Computed values

According to DFT-r2SCAN, Zr2CuAl5 (space group Pbam) has a modulus of rigidity of 88 GPa and a Young's modulus E of 210 GPa.

According to DFT-HSE06, BiRhO3 (space group Pnma) has a calculated band-gap energy of 1.88 eV. When BiRhO3 (Pnma) is measured, the band gap is 1.3 eV (powder, diffuse reflectance).

According to HSE06+D3, NaCN4H3O (space group Pmma) has a calculated largest energy gap near the Fermi level of 6.262 eV and a calculated gap between the highest occupied and lowest unoccupied levels of 6.262 eV.

At the r2SCAN+rVV10 level, CaLa2SnO (space group P4/mmm) shows a reflectance at 450 nm of 44 %, a reflectance at 550 nm of 39 %, a reflectance at 633 nm of 37 % and a reflectance at 650 nm of 37 %.

At the DFT-r2SCAN level, BaYPd2 (space group P4/mmm) shows a Ba 5p orbital occupancy per atom of 5.9, a centre of gravity of the occupied Ba 5p states with respect to the Fermi energy of -14.09 eV, an Y 4d orbital occupancy per atom of 2.0, a centre of gravity of the occupied Y 4d states with respect to the Fermi energy of -2.54 eV, a Pd 4d orbital occupancy per atom of 9.5 and a centre of gravity of the occupied Pd 4d states with respect to the Fermi energy of -3.06 eV.

At the DFT-r2SCAN level, Mg7Bi (space group P-6m2) shows a volume-normalized absorption cross section of a small nanosphere in water (400–700 nm) of 7.3 μm²/μm³ and a volume-normalized absorption cross section of a small nanosphere in water (700–1350 nm) of 2.1 μm²/μm³.

According to r2SCAN+rVV10 with HSE06 band edges, a P_S center in KTbS2 (space group R-3m) (remark: further charges may be stable; 4f levels left out) has a (+2/+3) CTL above the VBM of 0.52 eV, a (+2/+3) CTL below the CBM of 2.67 eV, a (−1/0) CTL above the VBM of 1.49 eV and a (−1/0) CTL below the CBM of 1.70 eV.

At the DFT-r2SCAN level, the (10-10) surface plane of Sr3Co(CN)3 (space group P6_3/m) (N-terminated, with Sr beneath, from the bulk band edges) shows a surface EA of 1.26 eV.

At the DFT-r2SCAN level, CaInF3 (space group R3m) shows a high-frequency dielectric constant ε∞ of 3.07, an ε_ionic of 7.64, a refractive index n of 1.75, a birefringence Δn of 0.019, a normal-incidence reflectivity from ε∞ of 0.075 and an electronic polarizability of 8.57 Å³ per formula unit.

At the r2SCAN+U level, CuNiF4 (space group P2_1/c) shows a hole mass 7° off the ab-plane normal of 4.5 m_e, an effective mass of holes in the b direction of 7.6 m_e and a mh* (7° from a) of 8.6 m_e.

At the DFT-r2SCAN level, Ba3AgAu (space group Pnma) shows an avg. Bader charge (Ba) of 1.02 e, an avg. Bader charge (Ag) of -1.49 e and an avg. Bader charge (Au) of -1.58 e.

According to rVV10, a B_Se center in a sheet of Pd2Te2SeS (1/4 substitution) (remark: doubtful) has a work function φ of 6.24 eV.